First-principles data

Formula	Symmetry	Case	Theory	Remark	Result	experiment
ReB2-type WB2	P63/mmc	-	DFT-r2SCAN	-	rigidity modulus 275 GPa; modulus of elasticity 642 GPa	-
zircon-type hafnium silicate	-	Ag diffusing interstitially, q = 0, unpaired electrons: 1	DFT-r2SCAN	this method missed its lab check	migration energy barrier in the [0 0 1] direction 0.08 eV	-
ZnO(11-20) [P63mc]/Ag2ZnSnS4(001) [I-42m] heterostructure	-	-	r²SCAN+rVV10 with HSE06 band edges	-	valence band offset Ev(film) − Ev(substrate) -0.809 eV; conduction band offset Ec(film) − Ec(substrate) 0.387 eV	-
cesium actinium thorium selenide Cs3Ac3ThSe8	R-3m	T = 300 K	r²SCAN+rVV10	-	κL along a in a single 100 nm grain 1.1 W/m-K; grain-interior phonon thermal conductivity parallel to b at 100 nm grain size 1.1 W/m-K; lattice thermal conductivity κL of an individual 100 nm crystallite along the c axis 0.61 W/m-K	-
Al3 Li3 O8 Si1	R-3m	-	DFT-r2SCAN	-	calculated minimum direct band gap 7.46 eV	-
barium calcium indium oxide Ba2CaIn2O6	I4/mmm	conduction electrons	HSE06 with spin–orbit coupling	-	absolute Seebeck coefficient S(T = 600 K) at doping level N = 1e+18 cm⁻³ -462 μV/K; absolute Seebeck coefficient S(T = 600 K) at doping level N = 1e+19 cm⁻³ -269 μV/K; absolute Seebeck coefficient S(T = 600 K) at doping level N = 1e+20 cm⁻³ -108 μV/K	-
As2S3 (arsenic trisulfide)	C2/m	-	r²SCAN+rVV10	-	number of 4s electrons per arsenic atom in filled states 1.9; VBM-referenced center of mass of the occupied As 4s partial DOS -10.24 eV; number of 4p electrons per arsenic atom in filled states 2.6; number of 3p electrons per sulfur atom in filled states 4.4; VBM-referenced center of mass of the occupied S 3p partial DOS -3.13 eV	-
lanthanum palladium tin germanide LaPdSnGe	Cmcm	(0 1 0) slab, terminated by Sn over La	DFT-r2SCAN	-	specific surface energy 1.16 J/m²	-
Ag2B2Se3S	C2	-	DFT-r2SCAN	-	electron Fröhlich parameter αe 0.383; electron polaron stabilization energy 11 meV; effective mass of the electron polaron 0.32 mₑ; averaged LO-phonon energy ELO 29 meV	-
Pd5Al2Si	Pbam	-	DFT-r2SCAN	-	unscreened Drude ħω_p 4.45 eV; minimum unscreened plasma energy over polarizations 3.94 eV; lowest plasmon energy 18.25 eV; plasmonic figure of merit −ε′/ε″ at 633 nm 0.34; absorptance averaged over the solar spectrum in the opaque limit 36 %; daylight transmission at 10 nm thickness 33 %	-
TiPdSi	Pnma	-	DFT-PBEsol	-	V/N 14.4 Å³/atom	-
LaMg2InSn intermetallic	Cmcm	-	DFT-r2SCAN	-	ρλ along the worst axis 33.1 ×10⁻¹⁶ Ω m²	-
Sc2ZrCo3	P4/mmm	-	DFT-r2SCAN	-	K0 112 GPa	-
Pd3In	Pmmn	Hg substituting for In, 1 in 8	DFT-HSE06	-	substitution energy E_sub 1.32 eV	-
Ba2 Bi1 O6 Sb1	R-3	-	DFT-r2SCAN	-	V/N 15.7 Å³/atom	volume = 15.66 Å³/atom (diffraction)
bismuth aluminum bromide BiAlBr6	P-1	free holes	HSE06 with spin–orbit coupling	-	peak thermoelectric power factor per relaxation time at 300 K 5.3 ×10¹⁰ W/(m K² s); peak thermoelectric power factor per relaxation time at 600 K 6.0 ×10¹⁰ W/(m K² s)	-
Ag2 S3 Te1	Cc	interstitial H atom	DFT-HSE06	further charges may be stable	(+/-) charge transition level above the VBM 1.40 eV; (+/-) charge transition level below the CBM 0.87 eV	-
Zn3(TeO3)2Cl2	C2/m	-	r²SCAN+rVV10	-	number of 3p electrons per chlorine atom in filled states 5.7; VBM-referenced center of mass of the occupied Cl 3p partial DOS -1.83 eV; number of 2p electrons per oxygen atom in filled states 5.1; VBM-referenced center of mass of the occupied O 2p partial DOS -3.27 eV	-
yttrium cobalt germanide YCoGe2	Cmcm	(1 3 1) slab, non-spin-polarized	DFT-r2SCAN	-	specific surface energy 1.22 J/m²	-
Al3 Co1 Cu2 Sc2 Zr1	Amm2	-	HISS	-	calculated VBM–CBM gap 0.00 eV	-
C2 F1 La2	C2/c	-	DFT-r2SCAN	-	ρλ along the worst axis 470 ×10⁻¹⁶ Ω m²	-
film of Ru(0001) [P63/mmc] on GdGaO3(110) [Pnma]	-	-	r²SCAN+rVV10	-	shortest interfacial contact distance 2.09 angstrom; interface dipole potential step ΔV 0.244 eV	-
tantalum vanadium oxide Ta9VO25	I-4	-	DFT-r2SCAN	-	rigidity modulus 82.8 GPa; modulus of elasticity 216 GPa; Poisson's ratio ν 0.31; mass density 7.29 g/cm3; bulk modulus under hydrostatic loading 185 GPa; universal anisotropy index A^U 1.4	-
yttrium cobalt boride YCoB2	Pnma	-	DFT-HSE06	-	calculated VBM–CBM gap 0.26 eV	-
film of ScPt3(100) [Pm-3m] on RbF(100) [Fm-3m]	-	-	r²SCAN+rVV10	this method failed a lab check: work of separation	ideal work of separation 0.917 J/m²	-
O1-nickel dioxide	P-3m1	-	r²SCAN+D3(BJ)	-	minimum optical phonon frequency ω_min at the Γ point (imaginary modes negative) 531.2 cm-1; directionally averaged lattice thermal conductivity κL at 300 K 253.9 W/m-K; phonon thermal conductivity κph in the plane normal to c at 300 K 378.7 W/m-K; phonon thermal conductivity along the c-axis at 300 K 4.216 W/m-K; isotropic average of the lattice thermal conductivity tensor at 300 K in the absence of isotopic disorder 307.3 W/m-K	-
Mn4Pd3Ni	I4/mmm	-	DFT-HSE06	-	calculated VBM–CBM gap 0.00 eV	-
C14H14B2N2O12Pt	P-1	at 3 GPa	DSH	-	calculated VBM–CBM gap 4.77 eV	-
PaCl4 (protactinium tetrachloride)	I41/amd	-	r²SCAN+rVV10	-	elastic constant C11 117 GPa; elastic constant C12 17.8 GPa; elastic constant C13 22.3 GPa; elastic constant C33 43.5 GPa; elastic constant C44 17.2 GPa; elastic constant C66 13.7 GPa	-
NiGa4	Im-3m	-	DFT-r2SCAN	-	mean net atomic charge of Ni from Bader analysis -0.46 e; mean net atomic charge of Ga from Bader analysis 0.12 e	-
barium niobium oxide Ba4Nb3O12	P63mc	-	DFT-r2SCAN	-	magnetisation μ0M 0.041 T; DOS spin polarization at EF -96 %	-
V5Mo4Cr2 intermetallic	P-1	-	DFT-r2SCAN	-	intraband plasma frequency 4.10 eV; root-mean-square Fermi velocity 3.41 ×10⁵ m/s; ρ0 × λ 11.0 ×10⁻¹⁶ Ω m²; minimum unscreened plasma frequency 3.32 eV; largest principal plasma frequency 5.01 eV; resistivity scaling figure of merit ρλ for the best axis 7.95 ×10⁻¹⁶ Ω m²	-